DFT results

Ba8PbGeP2 (P4/mmm) (2/2 superlattice) was studied in SG4 (remark: doubtful: it includes the strain energy of another functional's geometry), where its E_f equals -0.6 eV/atom.

Within DFT (r2SCAN), Cd3Al2O6 (R3m) is found to have a cell volume per atom of 12 Å³/atom.

La3GdO (Pm-3m) was studied in r²SCAN+rVV10, where its cell volume per atom equals 28 Å³/atom.

Ta6S (P-1) was studied in DFT (r2SCAN) (remark: metallic, and in good metals electrons carry most of the heat), where its Pugh's ratio B/G equals 2.58, its speed of sound (longitudinal) equals 4.54 km/s, its speed of sound (transverse waves) equals 2.30 km/s, its vm equals 2.57 km/s, its T_Debye equals 295 K and its κ_min equals 0.75 W/m·K.

NiCoAsO6 (P-31c) was studied in r²SCAN+U, where its D(EF) equals 0.38 per eV per atom.

Within DFT (r2SCAN), Ta4ZnGeC2 (P-6m2) is found to have an unscreened intraband plasma energy of 3.18 eV, a lowest unscreened intraband plasma energy over electric-field directions of 2.95 eV, a lowest plasmon energy of 21.45 eV, a solar absorptance of an opaque sample of 43 %, a daylight transmittance of a 10 nm film of 25 % and a hyperbolic bandwidth of 0.00 eV.

C10H10Cl6CoN2 (P-1) was studied in r²SCAN+rVV10 shifted to the HSE06 gap, where its long-wavelength refractive index equals 1.72, its electronic contribution to the dielectric constant equals 2.96, its refractive index at 589 nm equals 1.75, its static electronic birefringence equals 0.165, its birefringence at 589 nm equals 0.176 and its Abbe's number equals 31.

KMgIrH6 (P312) was studied in DFT (r2SCAN), where its electron mass m* in the basal (ab) plane equals 1.2 m_0 and its electron m* (∥ c) equals 0.80 m_0.

Within DFT (LDA), the (001) facet of Ca2MgO3 (Immm) (9.8 Å thick) is found to have a conduction band minimum below the vacuum level of 1.6 eV.

Within r²SCAN + spin-orbit coupling, YCo2Ga3 (Cmcm) is found to have a μ_orb of Co (spins ∥ b) of 0.045 Bohr magnetons.

Measurements on Ba2InSbO6 (tetragonal) find a density of 7.33 g/cm³. Within DFT (r2SCAN), double perovskite Ba2InSbO6 is found to have a shear modulus μ of 90.1 GPa, an elastic modulus (E) of 225 GPa, a Poisson ratio of 0.25, a mass per unit volume of 7.08 g/cm3, a B of 149 GPa and an A^U of 0.00.

ZnNi2Ga (Fm-3m) was studied in DFT-PBEsol (remark: without LO-TO splitting), where its ω_max(Γ) equals 235 cm^-1.

Within DFT (r2SCAN), a randomly mixed alloy of Cu2Hg0.75Fe0.25SiS4 (Pmn21) is found to have a cell volume per atom of 19 Å³/atom.

Within r²SCAN and HSE06, ZnMnGa4S8 (C2) is found to have a maximum e33 over all directions of 0.14 C/m², a longitudinal d_max of 1.8 pC/N, a maximum shear piezoelectric charge constant of 4.5 pC/N, a magnitude of the piezoelectric charge constant under hydrostatic pressure of 0.0 pC/N, a largest longitudinal piezoelectric voltage constant of 24.7 mV m/N and a square of the maximum thickness-mode electromechanical coupling factor of 0.3 %.

Within BEEF-vdW, Sr3Zn2Sn4 (C2/m) is found to have an average DOS within approximately ±0.4 eV of the Fermi level of 0.272 states/eV per atom.

ScMnGe (P4/nmm) was studied in PBEsol+DMFT, where its long-time d-shell moment in the paramagnet (maximum over sites) equals 2.295 Bohr magnetons and its largest instantaneous d-electron local moment equals 2.833 Bohr magnetons.

Within r²SCAN+U, Ag5CuF8 (I-4) is found to have a cell volume per atom of 13 Å³/atom.

Within HSE06 + spin-orbit coupling, n-type carriers in M-type LuTaO4 is found to have a Seebeck coefficient at room temperature and a carrier concentration of 1e+18 cm⁻³ of -637 uV/K, a Seebeck coefficient at room temperature and a carrier concentration of 1e+19 cm⁻³ of -440 uV/K, a Seebeck coefficient at room temperature and a carrier concentration of 1e+20 cm⁻³ of -252 uV/K and a Seebeck coefficient at room temperature and a carrier concentration of 1e+21 cm⁻³ of -94 uV/K.

A Se-site vacancy in HgBeSe2 (Pna21) (at (0.11, 0.15, 0.6), Wyckoff 4a) was studied in DD-RSH-CAM (remark: further charges may be stable), where its transition level (0/2+) above Ev equals 1.16 eV, its transition level (0/2+) below Ec equals 1.08 eV, its transition level (2−/0) above Ev equals 2.04 eV and its transition level (2−/0) below Ec equals 0.20 eV.

AuPd4 (I4/mmm) was studied in PET-MAD-S 1.6 (machine-learned potential), where its elastic constant C44 equals 59.84 GPa, its ν (Hill average) equals 0.386, its longitudinal sound velocity vl (polycrystalline) equals 4.000 km/s, its shear sound speed (polycrystalline) equals 1.724 km/s and its θD from elastic constants equals 232.7 K.

Within DFT (r2SCAN), SrHgBe2F8 (C2/m) is found to have a Bader partial charge averaged over Sr sites of 1.76 e, a Bader partial charge averaged over Hg sites of 1.41 e, a Bader partial charge averaged over Be sites of 1.78 e and a Bader partial charge averaged over F sites of -0.84 e.

Na3CoGa3O8 (R-3m) was studied in r²SCAN + spin-orbit coupling, where its Co orbital moment for magnetization along the c axis equals 0.013 Bohr magnetons and its orbital magnetic moment of cobalt with spins along the a axis equals 0.052 Bohr magnetons.

Within r²SCAN+U, NiMnTi2O6 (R3) is found to have an average vibrational frequency of the nickel atoms of 209 cm^-1, an average vibrational frequency of the manganese atoms of 197 cm^-1, an average vibrational frequency of the titanium atoms of 323 cm^-1 and an average vibrational frequency of the oxygen atoms of 440 cm^-1.

Within DFT (r2SCAN), Sr3Cu2Si4 (C2/m) is found to have a Vzz(Cu) of 5.57 ×10²¹ V/m², an asymmetry parameter of the electric field gradient at Cu of 0.36, an abs(CQ) for Cu of 29.6 MHz and a Cu NQR frequency ν_NQR (highest line) of 15.1 MHz.

N-type carriers in Sr5Nb4O15 (P-3m1) was studied in HSE06 + spin-orbit coupling, where its Seebeck coefficient at 600 K and a carrier concentration of 1e+18 cm⁻³ equals -713 uV/K, its Seebeck coefficient at 600 K and a carrier concentration of 1e+19 cm⁻³ equals -516 uV/K, its Seebeck coefficient at 600 K and a carrier concentration of 1e+20 cm⁻³ equals -328 uV/K and its Seebeck coefficient at 600 K and a carrier concentration of 1e+21 cm⁻³ equals -167 uV/K.

Within hybrid DFT (HSE06), Sr2BiSnS5 (Cmc21) is found to have a calculated band-gap energy (incl. SOC) of 0.00 eV.

Sr3Ir4Sn4 (I-43m) was studied in PBEsol + spin-orbit coupling, where its superconducting gap parameter Δ equals 0.36 meV, its relative spread of SC gap values equals 21 %, its superconducting London penetration depth equals 130 nm, its coherence length ξ equals 70 nm, its electronic specific heat coefficient γ including electron-phonon enhancement equals 38 mJ/(K² mol of formula units) and its density of states at the Fermi level for both spins equals 0.90 per eV per atom.

C15b AuBe5 was studied in DFT (r2SCAN), where its unscreened intraband plasma energy equals 5.84 eV, its lowest plasmon energy equals 19.57 eV, its onset of interband transitions equals 1.00 eV, its solar absorptance of an opaque sample equals 52 %, its daylight transmittance of a 10 nm film equals 37 % and its average interband contribution to Im(ε) in the 800–2500 nm range equals 2.0.

Within r²SCAN+rVV10, BaPbV2O7 (P21/c) is found to have a bulk elastic modulus of 46 GPa.

Within r²SCAN+rVV10, CsLa2CuSe4 (Cmcm) is found to have a centre of gravity of the occupied Cu 3d states with respect to the top of the valence band of -1.51 eV, a 4p orbital population per Se atom (occupied states) of 4.8 and a centre of gravity of the occupied Se 4p states with respect to the top of the valence band of -2.33 eV.

Within r²SCAN and r²SCAN+rVV10, NaSrP (P-62m) is found to have a highest linear electro-optical (Pockels) coefficient of 2.80 pm/V, a maximum n³r of 48.8 pm/V and a largest electro-optic n³r normalised to the permittivity along the field of 3.22 pm/V.

Measurements on unstrained WS2 (P63/mmc) find a volume of 17.68 Å³/atom (diffraction). 2H-WS2 (P63/mmc) (-1% biaxial strain in the (0001) plane) was studied in PET-OMAD-S+D3(BJ) (machine-learned potential), where its cell volume per atom equals 16 Å³/atom.